First-principles data

| crystal | space group | system | observed | method | result |
|---|---|---|---|---|---|
| Cu3Au-type PtCu3 | - | - | - | GGA-PBEsol | softest optical mode frequency at q = 0 (negative if unstable) 143.8 cm^-1; mean coefficient of linear thermal expansion at T = 300 K 11.39 10⁻⁶/K; Gruneisen gamma at 300 K 2.095; C_p(300 K) 97.68 J/(mol K); entropy at 298.15 K 135.20 J/(mol K) |
| AlB2-type HfB2 | - | - | linear thermal expansion coefficient = 6.5 10⁻⁶/K (ceramic, 298 to 773 K), linear thermal expansion coefficient = 6.39 10⁻⁶/K (polycrystal, in the basal plane, 298 to 1023 K, high-temperature X-ray diffraction), linear thermal expansion coefficient = 6.81 10⁻⁶/K (along c, 300 to 1000 K, X-ray diffraction), heat capacity = 49.45 J/(mol K) (298 K) | GGA-PBEsol | softest optical mode frequency at q = 0 (negative if unstable) 450.8 cm^-1; mean coefficient of linear thermal expansion at T = 300 K 4.687 10⁻⁶/K; linear thermal expansion coefficient perpendicular to the c axis at 300 K 3.953 10⁻⁶/K; c-axis coefficient of thermal expansion (CTE) at 300 K 6.154 10⁻⁶/K; Gruneisen gamma at 300 K 1.358; C_p(300 K) 48.39 J/(mol K) |
| AgInTe2 | I-42d | - | linear thermal expansion coefficient = 5.5 10⁻⁶/K | GGA-PBEsol | softest optical mode frequency at q = 0 (negative if unstable) 30.35 cm^-1; mean coefficient of linear thermal expansion at T = 300 K 5.447 10⁻⁶/K; Gruneisen gamma at 300 K 0.596; C_p(300 K) 97.56 J/(mol K); entropy at 298.15 K 189.40 J/(mol K) |
| pyrite-type OsSe2 | - | - | - | PET-OMAD-S (machine-learned potential) | softest optical mode frequency at q = 0 (negative if unstable) 110.3 cm^-1; mean coefficient of linear thermal expansion at T = 300 K 7.864 10⁻⁶/K; Gruneisen gamma at 300 K 1.704; C_p(300 K) 70.32 J/(mol K); entropy at 298.15 K 88.17 J/(mol K) |
| O3-NaRhO2 | R-3m, rhombohedral | - | - | LDA | softest optical mode frequency at q = 0 (negative if unstable) 187.4 cm^-1; mean coefficient of linear thermal expansion at T = 300 K 10.32 10⁻⁶/K; Gruneisen gamma at 300 K 1.379; C_p(300 K) 77.28 J/(mol K); entropy at 298.15 K 67.84 J/(mol K) |
| LuAsO4 | I41/amd, tetragonal | - | - | GGA-PBEsol | softest optical mode frequency at q = 0 (negative if unstable) 85.48 cm^-1; mean coefficient of linear thermal expansion at T = 300 K 3.823 10⁻⁶/K; Gruneisen gamma at 300 K 0.669; C_p(300 K) 111.96 J/(mol K); entropy at 298.15 K 120.66 J/(mol K) |
| CaSiO3 | R-3c | - | CaSiO3 (phase not stated): standard entropy = 82 J/(mol K) (298 K); CaSiO3 (wollastonite (β, triclinic), P-1): linear thermal expansion coefficient = 6.5 10⁻⁶/K; CaSiO3 (β, wollastonite, triclinic, P-1): heat capacity = 85.24 J/(mol K) (298 K) | GGA-PBEsol | softest optical mode frequency at q = 0 (negative if unstable) 120.7 cm^-1; mean coefficient of linear thermal expansion at T = 300 K 6.329 10⁻⁶/K; Gruneisen gamma at 300 K 0.609; C_p(300 K) 91.20 J/(mol K); entropy at 298.15 K 99.70 J/(mol K) |
| ZrCu2In | Fm-3m | - | - | PET-OMAD-S (machine-learned potential) | softest optical mode frequency at q = 0 (negative if unstable) 130.6 cm^-1; mean coefficient of linear thermal expansion at T = 300 K 14.26 10⁻⁶/K; Gruneisen gamma at 300 K 2.050; C_p(300 K) 98.48 J/(mol K); entropy at 298.15 K 150.72 J/(mol K) |
| InAl2SbAs2 | I-4m2 | - | - | PET-OMAD-S (machine-learned potential) | softest optical mode frequency at q = 0 (negative if unstable) 59.50 cm^-1; mean coefficient of linear thermal expansion at T = 300 K 5.014 10⁻⁶/K; Gruneisen gamma at 300 K 0.594; C_p(300 K) 138.18 J/(mol K); entropy at 298.15 K 202.38 J/(mol K) |
| AlB2P2As | I-4m2, tetragonal | - | - | PET-OMAD-S (machine-learned potential) | softest optical mode frequency at q = 0 (negative if unstable) 144.6 cm^-1; mean coefficient of linear thermal expansion at T = 300 K 4.151 10⁻⁶/K; Gruneisen gamma at 300 K 0.739; C_p(300 K) 109.56 J/(mol K); entropy at 298.15 K 99.54 J/(mol K) |
| ZrPtSi | F-43m, cubic | - | - | LDA | softest optical mode frequency at q = 0 (negative if unstable) 217.7 cm^-1; mean coefficient of linear thermal expansion at T = 300 K 6.127 10⁻⁶/K; Gruneisen gamma at 300 K 1.573; C_p(300 K) 68.97 J/(mol K); entropy at 298.15 K 87.39 J/(mol K) |
| InAlPSb | P3m1, trigonal | - | - | GGA-PBEsol | softest optical mode frequency at q = 0 (negative if unstable) 46.74 cm^-1; mean coefficient of linear thermal expansion at T = 300 K 4.076 10⁻⁶/K; linear thermal expansion coefficient perpendicular to the c axis at 300 K 4.307 10⁻⁶/K; c-axis coefficient of thermal expansion (CTE) at 300 K 3.613 10⁻⁶/K; Gruneisen gamma at 300 K 0.519; C_p(300 K) 90.84 J/(mol K) |
| TiTaCN | P4/mmm, tetragonal | - | - | GGA-PBEsol | softest optical mode frequency at q = 0 (negative if unstable) 216.5 cm^-1; mean coefficient of linear thermal expansion at T = 300 K 6.073 10⁻⁶/K; linear thermal expansion coefficient perpendicular to the c axis at 300 K 5.923 10⁻⁶/K; c-axis coefficient of thermal expansion (CTE) at 300 K 6.374 10⁻⁶/K; Gruneisen gamma at 300 K 1.939; C_p(300 K) 74.88 J/(mol K) |
| Li2PtSb | F-43m, cubic | - | - | GGA-PBEsol | softest optical mode frequency at q = 0 (negative if unstable) 121.2 cm^-1; mean coefficient of linear thermal expansion at T = 300 K 16.88 10⁻⁶/K; Gruneisen gamma at 300 K 1.883; C_p(300 K) 92.64 J/(mol K); entropy at 298.15 K 126.40 J/(mol K) |
| SrAgTeF | P4/nmm, tetragonal | - | - | GGA-PBEsol | softest optical mode frequency at q = 0 (negative if unstable) 55.44 cm^-1; mean coefficient of linear thermal expansion at T = 300 K 20.18 10⁻⁶/K; Gruneisen gamma at 300 K 1.741; C_p(300 K) 98.88 J/(mol K); entropy at 298.15 K 163.92 J/(mol K) |
| hcp Lu | - | at 1.5 gigapascals | Lu (hcp, P63/mmc) at ambient pressure: linear thermal expansion coefficient = 9.9 10⁻⁶/K (297 K, polycrystal average), Grüneisen parameter = 1.15, standard entropy = 50.96 J/(mol K) (298.15 K); Lu (hexagonal, P63/mmc) at ambient pressure: heat capacity = 27.1 J/(mol K) (298 K) | PET-OMAD-S (machine-learned potential) | softest optical mode frequency at q = 0 (negative if unstable) 66.73 cm^-1; mean coefficient of linear thermal expansion at T = 300 K 8.769 10⁻⁶/K; Gruneisen gamma at 300 K 0.896; C_p(300 K) 24.75 J/(mol K); entropy at 298.15 K 48.58 J/(mol K) |